Computed values

1. NiSrTeO6 in P312: DFT-LDA calculated smallest direct gap 1.239 eV
2. Cu2MgSiS4 in Pmn21: sX-LDA calculated smallest direct gap 3.013 eV; vs measured: band gap = 3.2 eV (powder, UV/Vis/NIR diffuse reflectance)
3. C10H12N2O8S2 in P-1: r2SCAN+rVV10 calculated smallest direct gap 3.853 eV
4. PbSnTl2S3 in Cm: LC-ωPBE+SOC (remark: doubtful: it relaxed to a cell whose proportions differ from the given one's by over 8%) calculated smallest direct gap 5.219 eV
5. BaZnAsH in P3m1, on the lattice of BaZnPH: HSE calculated smallest direct gap 2.332 eV
6. orthorhombic VInO4: r²SCAN calculated smallest direct gap 3.599 eV
7. PtHfS4 in P1, external pressure of 1.5 GPa: HSE06+D3(BJ) calculated smallest direct gap 1.628 eV
8. CS2 in Pbcn: DD-r2SCANH+SOC calculated smallest direct gap 5.727 eV
9. Cd2PbS3 in P-3m1: B3PW91 calculated smallest direct gap 2.301 eV
10. MgSiS3 in R-3: HSE06+D3 calculated smallest direct gap 2.916 eV
11. BeMg5S3Se3 in P3m1: PBE0 calculated smallest direct gap 4.527 eV
12. SiO2 in Ibam: DD-PBE0+SOC calculated smallest direct gap 10.46 eV; vs measured: SiO2 (P42/mnm): optical gap = 8.75 eV (single crystal, 290 K, optical absorption threshold)
13. NaInSe2 in P-3m1, -2% biaxial strain in the (0001) plane: HSE calculated smallest direct gap 2.141 eV
14. Rh4Zr4SbAs3 in P-43m: GGA-PBEsol calculated smallest direct gap 1.377 eV
15. C4F6 in R-3m: HSE06+D3(BJ) calculated smallest direct gap 7.814 eV
16. C6H10Cl4N4Sn in P-1, external pressure of 2 GPa: TASK calculated smallest direct gap 2.228 eV
17. Sc2AgAsSe2 in I-4m2, +3% axial strain in the [100] direction: HSE calculated smallest direct gap 2.351 eV, energy relative to the unstrained cell 2.719 meV/atom, uniaxial stress, positive in tension 0.855 GPa
18. AlAgMg2Te4 in I-42m, under biaxial strain of -1% in the (100) plane: DSH calculated smallest direct gap 2.968 eV
19. C10H12O8 in P-1, external pressure of 4.5 GPa: BLYP+D3 calculated smallest direct gap 2.942 eV
20. Na2Cs2OIBr in I4mm: GW (G₀W₀@PBEsol) calculated smallest direct gap 2.917 eV
21. Bi2SO5 in P1, external pressure of 7.5 GPa: HSE calculated smallest direct gap 4.175 eV, hole mass (harmonic mean over directions) 1.278 m_e
22. Cd2SiS4 in I-42m, +3% axial strain in the [100] direction: r2SCANh calculated smallest direct gap 3.578 eV
23. AlIn2N3 in I-4m2, (100) slab, 10.1 Å slab: HSE calculated smallest direct gap 1.630 eV
24. Al3SbO7 in R3m, same cell size and shape as Al3PO7: evGW@r2SCAN calculated smallest direct gap 5.120 eV